DFT results

Boltzmann equation in the hybrid HSE06 run on MgCN2 (magnesium carbodiimide) (R-3m, rhombohedral), temperature: 300 finished: mean lattice thermal conductivity at 300 K by the Boltzmann equation in HSE06 = 21.59 W/(m K), lattice thermal conductivity in its worst direction at 300 K by the Boltzmann equation in HSE06 = 19.36 W/(m K), ratio of the best direction's lattice thermal conductivity to the worst's at 300 K by the Boltzmann equation in HSE06 = 1.34, mean width of the phonons, as a share of their frequency, at 300 K by the Boltzmann equation in HSE06 = 1.20 %, share of the lattice thermal conductivity that is tunnelling between modes at 300 K by the Boltzmann equation in HSE06 = 1.22 %
Boltzmann equation in the hybrid HSE06 run on Al2SiO5 (C2/c, monoclinic), temperature: 300 finished: mean lattice thermal conductivity at 300 K by the Boltzmann equation in HSE06 = 19.89 W/(m K), lattice thermal conductivity in HSE06 at 300 K in the worst direction = 17.4 W/(m K), ratio of the best direction's lattice thermal conductivity to the worst's at 300 K by the Boltzmann equation in HSE06 = 1.27, mean width of the phonons, as a share of their frequency, at 300 K by the Boltzmann equation in HSE06 = 0.95 %, share of the lattice thermal conductivity that is tunnelling between modes at 300 K by the Boltzmann equation in HSE06 = 3.71 %; vs experiment: Al2SiO5 (Pnma): thermal conductivity = 10.8 W/(m K) (polycrystal, 97% dense, 308 K, steady-state)